GGA-PBEsol gives tetragonal zirconium dihydride a compression modulus of 141 GPa. In the lab, it shows a bulk modulus of 119 GPa (body-centred tetragonal, powder, synchrotron X-ray diffraction in diamond anvil cell).